Computed values

formula & symmetry & case & theory & volume [Å³/atom] & measured \\
\hline
cobalt hafnium zirconium germanide Co$_4$HfZrGe$_4$ & #65 & - & PET-OMat-S (machine-learned potential) & 15 & - \\
MnSiO3 & R-3 & +0.8% biaxial strain in the (0001) plane & DFT-r2SCAN & 10 & unstrained MnSiO3 (P-1): volume = 11.60 Å³/atom (diffraction) \\